| formula | symmetry | system | functional | remark | result | expt. |
|---|---|---|---|---|---|---|
| HgCd4F10 | R-3m | - | r²SCAN | - | average electron effective mass 0.59 m0 | - |
| NaMgCuSe2 | P2/c, no. 13 | - | r²SCAN | - | formation energy from the elements -0.98 eV atom⁻¹ | - |
| KCuTeS3 | Cmcm, no. 63 | - | r²SCAN | - | energy above the hull (EAH) 88 meV/atom; energy of cohesion 3.10 eV atom⁻¹; crystallographic density Dx 3.93 g/cm^3; formation energy with SOC -0.447 eV atom⁻¹ | - |
| V6PtAs | Pm-3, no. 200 | - | r2SCAN + spin-orbit coupling | - | magnetic anisotropy constant K 0.14 MJ/m³; magnetocrystalline anisotropy energy 0.048 meV per magnetic atom | - |
| L12 Cu3Al(221) surface | Pm-3m, no. 221 | - | r²SCAN | - | WF 4.64 eV | - |
| 2H-tungsten(IV) selenide | - | Fe interstitial defect | r2SCAN+rVV10 with HSE06 band edges | - | zero-phonon line for hole capture in charge state 0 1.00 eV; dFC (hole capture, initial charge state 0) 0.18 eV; average vibrational quantum for hole capture by a center of charge 0 25 meV; lower limit on the Huang–Rhys factor for hole capture by a center of charge 0 7.2; classical barrier for nonradiative hole capture in charge state 0 0.92 eV; Eem (radiative h⁺ capture, initial charge 0) 0.82 eV | - |
| IrCd2 | Fm-3m | on the lattice of IrIn2 | N12 | - | softest optical mode frequency at q = 0 (negative if unstable) 139.7 cm-1 | - |
| Nb3Cr3N | Fd-3m, no. 227 | neutral N vacancy, N-rich limit | r²SCAN | - | formation energy without structural relaxation 3.80 eV; change in total magnetization -0.1 μ_B | - |
| FeAl | R-3m | - | r²SCAN | - | mean Fe Bader volume 16.2 Å3; mean Al Bader volume 10.1 Å3 | - |
| Cs3LaF6 | C2/m, no. 12 | - | r²SCAN | - | energy above the hull (EAH) 30 meV/atom; energy of cohesion 4.64 eV atom⁻¹; crystallographic density Dx 4.23 g/cm^3 | - |
| Zn4SSe2Te | I-42m, no. 121 | -2% [001] uniaxial strain | LDA | - | theoretical E_gap 1.26 eV | - |
| Y2OS2 | P21/c | interstitial S, in the growth that favours it most | r2SCAN with HSE06 band edges | further charges may be stable | formation energy at the VBM for charge state +2 0.36 eV; formation energy at the VBM for charge state +1 1.00 eV; formation energy at the VBM for charge state 0 1.45 eV; formation energy at the VBM for charge state -1 4.18 eV; formation energy at the VBM for charge state -2 6.62 eV | - |
| Te4O9 | R-3, no. 148 | - | r2SCAN+rVV10 | - | modulus of rigidity (G) 30 GPa; E 76 GPa | - |
| ScSi on InAs(110) | - | - | r²SCAN | - | interface energy per unit area -0.360 J/m^2 | - |
| MgPdC | Pmmn, no. 59 | - | r²SCAN | - | average volume per atom 14.5 Å³ per atom | - |
| Ta4Nb2W3 | P-3m1, no. 164 | - | r²SCAN | - | ΔE for the lowest-energy site swap of two unlike atoms -0.02 eV | - |
| AcPuO5 | Immm, no. 71 | - | r2SCAN+U | - | total magnetic moment per atom 0.00 Bohr magnetons per atom | - |
| CoNi4Al5 | P4/mmm, no. 123 | - | r²SCAN | - | elastic tensor component C11 243 GPa; elastic tensor component C12 147 GPa; elastic tensor component C13 141 GPa; elastic tensor component C33 253 GPa; elastic tensor component C44 138 GPa; elastic tensor component C66 140 GPa | - |
| C8H24Cl6N2Re | Fm-3m, no. 225 | - | r2SCAN+rVV10 | - | energy above the hull (EAH) 100 meV/atom; energy of cohesion 3.86 eV atom⁻¹; crystallographic density Dx 1.71 g/cm^3; formation energy with SOC -0.361 eV atom⁻¹ | - |
| trippkeite (copper(II) metaarsenite) | - | - | r²SCAN | - | size of the As NMR quadrupolar coupling CQ 200 MHz; highest nuclear quadrupole resonance frequency of arsenic 100 MHz | - |
| Sr2CaTi3O9 | Pm | - | vdW-DF3-opt2 | - | theoretical E_gap 2.21 eV | - |
| SrSi7N10 | Pc | Tb on Sr's site, in the growth that favours it most | r2SCAN with HSE06 band edges | - | ΔHf (EF = E_VBM + Eg/2) 1.38 eV | - |
| silver gallate | R3m, no. 160 | - | r²SCAN | - | slope of Eg versus pressure 16.9 meV/GPa; theoretical change in band gap per unit volumetric strain -2.65 eV; theoretical rate of change of the minimum vertical gap with the natural logarithm of volume -4.43 eV; bulk modulus −V(∂P/∂V) 156 GPa | AgGaO2 (delafossite, R-3m): bulk modulus 172 GPa (powder, high-pressure X-ray diffraction) |
| CuCrTiS4 | Cm, no. 8 | - | r²SCAN | - | maximum spin moment within an atomic sphere 2.67 μ_B | - |